- CeFe2TiO6 (P21/c, no. 14): r2SCAN+U field gradient Vzz (Fe) 13.4 ×10²¹ V/m², field gradient's asymmetry (Fe) 0.19, field gradient Vzz (Ti) 2.85 ×10²¹ V/m², field gradient's asymmetry (Ti) 0.87, quadrupole coupling size (Ti) 17.0 MHz, highest NQR line (Ti) 3.35 MHz
- BaCu(CO3)F2 (P63/m, no. 176): r2SCAN and HSE06 strongest infrared line 1421 cm-1, strongest infrared line's intensity 3426 km/mol, total infrared intensity 4845 km/mol, highest polar longitudinal frequency 1524 cm-1
- non-crystalline Zn33.7Sn9In2.2O55.1: r2SCAN+rVV10 (remark: a learned potential made the glass) harmonic heat capacity (500 K) 0.516 J/(g K), harmonic heat capacity (600 K) 0.530 J/(g K)
- 4H-Ag (P63/mmc, no. 194), neutral monovacancy, under Ag-rich growth conditions, 2a site at x = 0, y = 0, z = 0: r²SCAN defect formation energy 0.84 eV [expt.: Ag (fcc, Fm-3m): vacancy formation energy = 1.1 eV]
- CaLaPb6 (Fm-3m, no. 225): PBEsol (remark: doubtful) energy of mixing from LaPb3 and CaPb3 in the Pm-3m structure 4.292 meV/atom
- BeS (P42/mnm, no. 136): r²SCAN bulk modulus 90 GPa [expt.: BeS (F-43m): bulk modulus = 105 GPa]
- Gd2GeWO8 (I-4): r²SCAN energy above hull 0.0 meV/atom, cohesive energy 6.47 eV/atom, density 7.83 g/cm³, formation energy with spin-orbit coupling -2.916 eV/atom
- SrSbO3 (P21/c, no. 14): r²SCAN bulk over shear modulus 2.34, longitudinal sound speed 6.03 km/s, transverse sound speed 3.15 km/s, mean sound speed 3.52 km/s, Debye temperature 432 K, minimum lattice thermal conductivity 1.2 W/(m K)
- Ba4HfS6 (R-3c): r2SCAN+rVV10 shear modulus 30.1 GPa, Young's modulus 75.2 GPa, Poisson ratio 0.25, density 4.92 g/cm³, hydrostatic bulk modulus 49.7 GPa, universal anisotropy index 0.17
- TiVSb (I4/mmm, no. 139): r²SCAN (remark: With all its spins parallel, the crystal lies 14 meV per spin above this order in r2SCAN, which is far less than in the model. So its spins don't follow the model, and none of these values can be relied on) Neel temperature 303 K, mean field temperature 559 K, Curie Weiss temperature -259 K, magnon bandwidth 371 meV, fastest magnon speed 60 km/s, slowest magnon speed 43 km/s
- CsSnGaF6 (P1), neutral F vacancy (site 2 of 6), 27-atom cell: HISS (remark: doubtful) calculated widest gap near the Fermi level 2.558 eV
- LiTaO3 (P213, no. 198): r²SCAN elastic constant (C11) 205 GPa, elastic constant (C12) 91.1 GPa, elastic constant (C44) 65.4 GPa
- W6Ag (C2/m), (100) surface, 9.4 Å film: HSE06 calculated band gap 0.00 eV
- LaNi2B2 (C2/c, no. 15): r²SCAN energy of formation -0.48 eV per atom
- Rh2Ir9Pt (P4/mmm, no. 123): r²SCAN mean interband ε2 from 800 to 2500 nm 58
- ZnIn4N4S (R3m, no. 160), ε_biax = -1% in the (0001) plane: PBEsol lowest optical phonon at the zone centre (negative if imaginary) 41.18 cm⁻¹
- (100) tetragonal LaOF surface, a half layer of LaOF termination above LaOF: r²SCAN calculated gap at face 4.44 eV
- ferroelectric perovskite CdTiO3 (Pna21, no. 33), H interstitial defect: r2SCAN, against HSE06's band edges formation energy of interstitial H⁺ at the valence-band top, from H2 gas -1.72 eV
- C11H12N2O4S (P-1): r2SCAN+rVV10 electron mass (at 10° from [110]) 1.3 m_e, electron mass (at 15° from [1−10]) 2.1 m_e, electron mass (at 5° from the normal to the ab plane) 20 m_e
- CsSr2TaO5 (Immm, no. 71): r²SCAN volume 16.5 Å³ per atom
- perovskite YTiO3: r2SCAN+U electron density of states mass 2.2 m_e, effective density of conduction states at 300 K 8.3e+19 per cm³, distance to the next conduction band of its spin 0.11 eV, distance to the conduction bottom of the other spin 0.53 eV, hole mass 7.0 m_e, hole density of states mass 8.4 m_e
- GaH4Br (P1): r2SCAN+rVV10 nearest neighbours (H–H) 0.74 Å, nearest neighbours (Ga–Br) 2.76 Å
- YMg4Pd2 (P42/mnm, no. 136): r²SCAN unscreened plasma energy of free electrons 4.41 eV, least unscreened plasma energy over polarisations 4.28 eV, lowest plasmon 10.70 eV, plasmonic quality −ε1/ε2 at 633 nm 1.4, sunlight absorbed by an opaque piece 24 %, daylight through a 10 nm film 38 %
- HfIr3 on GaN(0001): r²SCAN interface energy 1.13 J/m²